- Y2Zn2Se5 in No. 8: r2SCAN+rVV10 heat of formation -1.56 eV/atom
- amorphous La42Sc29Al16Hf13 oxynitride with 12% N: r²SCAN (remark: a learned potential made the glass) low-frequency dielectric constant 20.048
- Gd10C4Cl17 in No. 2: r2SCAN+rVV10 nearest-neighbour C–C distance 1.43 Å, Gd–C nearest-neighbor distance 2.20 Å, Gd–Cl nearest-neighbor distance 2.64 Å
- EuPt2 in Fd-3m: PBEsol ωp for majority-spin electrons 2.7 eV, density of states at the Fermi energy in the majority spin channel 0.56 per eV per atom, electron-phonon coupling strength in the majority-spin channel 0.20, electron–phonon transport coupling constant λtr for majority-spin carriers 0.22, minority-spin plasma energy 3.3 eV, minority-spin density of states at the Fermi level 0.61 per eV per atom
- antarcticite (CaCl2·6H2O), negative charge carriers (e⁻): r2SCAN with spin–orbit coupling maximum power factor divided by relaxation time at 300 K 2.8 ×10¹⁰ W/(m K² s), maximum power factor divided by relaxation time at 600 K 7.8 ×10¹⁰ W/(m K² s), maximum power factor divided by relaxation time at 900 K 14 ×10¹⁰ W/(m K² s)
- Ni5IrSe12 in No. 12: r2SCAN+rVV10 calculated band-gap energy 0.00 eV
- Mg2Pt2In in No. 127: r²SCAN Mg–Pt nearest-neighbor distance 2.67 Å, Pt–In nearest-neighbor distance 2.90 Å
- glassy Si0.87Ca0.13O0.478N0.928: r2SCAN+rVV10 (remark: a learned potential made the glass) isochoric specific heat capacity from harmonic phonons at 500 K 0.938 J/g·K, isochoric specific heat capacity from harmonic phonons at 600 K 1.00 J/g·K
- Na2PbUTe4 in P2/m: r2SCAN+rVV10 convex hull distance ΔE_hull 9 meV per atom, cohesion energy 3.63 eV/atom, crystal density 6.36 g/cm^3, formation energy E_f calculated with spin–orbit coupling (SOC) -0.931 eV/atom
- Al2Ge2O7 in No. 15, V_Ge, in the growth that favours it most: r2SCAN with HSE06 band edges (remark: further charges may be stable) energy of defect formation with the Fermi level at the gap centre 7.24 eV
- RbMgMoCl6 in No. 149: r2SCAN+U+rVV10 Vzz at the Cl nucleus 9.28 ×10²¹ V/m², Cl-site field-gradient asymmetry parameter 0.85, unsigned quadrupole coupling constant (QCC) of Cl 18.3 MHz, highest NQR transition frequency for Cl 10.2 MHz
- Sr3Ta6Si4O26 in No. 189: r²SCAN modulus of elasticity in shear 77.2 GPa, Young's modulus of elasticity 182 GPa, Poisson ratio (ν) 0.18, crystal density 5.91 g/cm^3, hydrostatic bulk modulus 93.9 GPa, A^U 0.39
- RbNbO3 in R3m: MN15 average volume per atom 13.3 Å³ per atom [measured: RbNbO3 (P-1): volume = 17.27 Å³/atom (diffraction)]
- Mn2N in No. 12: r²SCAN 400–700 nm absorption cross section per volume of a sphere in water in the small-particle limit 15 μm²/μm³, 700–1350 nm absorption cross section per volume of a sphere in water in the small-particle limit 4.6 μm²/μm³
- AgCd2AlS4 in No. 121, Ge_Al, 1 in 4: r²SCAN substitution energy 3.37 eV
- GdLuCu2O2S2 in No. 99: HSE06 calculated band-gap energy 2.56 eV
- Pd4Cu3Ag2 in No. 12: r²SCAN average atomic basin volume of palladium from Bader analysis 16.0 Å3, average atomic basin volume of copper from Bader analysis 11.7 Å3, average atomic basin volume of silver from Bader analysis 15.2 Å3
- NiSn in No. 194: r²SCAN density of electronic states at εF 0.48 per eV per atom
- CaYRh2Zn in Imm2: r²SCAN bulk elastic modulus 97 GPa
- Y3Pd4Ga2 in No. 12: r²SCAN bare conduction-electron plasma energy Ep 3.80 eV, lowest bare plasma energy over all polarisations 2.51 eV, energy of the lowest plasmon mode 12.41 eV, LSPR quality factor −ε′/ε″ (λ = 633 nm) 0.62, αs (opaque sample) 37 %, VLT (10 nm film) 39 %
- SrIrIn2Ga2 in No. 51: r²SCAN number of electrons in occupied 4s states per Ga atom 1.1, mean energy of the filled gallium 4s states measured from the Fermi level -6.43 eV, number of electrons in occupied 4p states per Ga atom 2.1, mean energy of the filled gallium 4p states measured from the Fermi level -3.58 eV
- CsK2CeF6 in No. 146: r2SCAN+U number of electrons in occupied 4f states per Ce atom 1.2, barycentre of the filled part of the Ce 4f band referenced to the valence band edge Ev -0.45 eV, number of electrons in occupied 2p states per F atom 5.6, barycentre of the filled part of the F 2p band referenced to the valence band edge Ev -5.16 eV
- MnFeNi2B4(210) in No. 6: r²SCAN surface energy per unit area 1.93 J/m2
- CaB2O4 in No. 173: a learned potential, harmonic, on a structure that the potential relaxed and DFT didn't lowest zone-center optical phonon frequency (MLIP, imaginary shown as negative) 75 1/cm, highest zone-centre mode wavenumber from an ML force field neglecting LO/TO splitting 1285 1/cm, lowest cell-doubling zone-boundary phonon frequency (MLIP, imaginary modes shown as negative) 75 1/cm, imaginary soft-mode frequency from an ML potential (most negative value, 0 if none) 0 1/cm, highest phonon frequency from a machine-learned interatomic potential 1363 1/cm, average phonon frequency from a machine-learning interatomic potential 605 1/cm
- ScFeAl4 in No. 51: r²SCAN average volume per atom 16.1 Å³ per atom
- CrF3 in No. 167: OFR2 heat of formation -2.75 eV/atom [measured: formation enthalpy = -1173 kJ/mol (298 K)]
- Ba2Ga7Al in No. 115: r²SCAN single-crystal elastic constant C11 92.7 GPa, single-crystal elastic constant C12 32.3 GPa, single-crystal elastic constant C13 36.8 GPa, single-crystal elastic constant C33 95.5 GPa, single-crystal elastic constant C44 42.4 GPa, single-crystal elastic constant C66 42.2 GPa
- La6Bi3Te2Se in No. 12: r2SCAN+rVV10 mean energy of the filled bismuth 6p states measured from the Fermi level -2.31 eV, number of electrons in occupied 5s states per Te atom 1.6, mean energy of the filled tellurium 5s states measured from the Fermi level -12.16 eV, number of electrons in occupied 5p states per Te atom 4.4, mean energy of the filled tellurium 5p states measured from the Fermi level -3.96 eV, number of electrons in occupied 4p states per Se atom 4.5
- Sc3Bi2Te in No. 70: r2SCAN+rVV10 Fermi-level density of states g(EF) in the presence of SOC 0.41 per eV per atom
- Li2Si2O5 in No. 60, at 300 K: r²SCAN κL along a 8.0 W/m·K, κL,b 10 W/m·K, lattice thermal conductivity κl in the c direction 7.1 W/m·K
- BaBTe3 in P1: AM05 hole conductivity effective mass (directional harmonic mean) 1.282 m_e
- LaPtAl5 in P4/mmm: r²SCAN maximum ρλ over the transport axes 24.9 ×10⁻¹⁶ Ω m²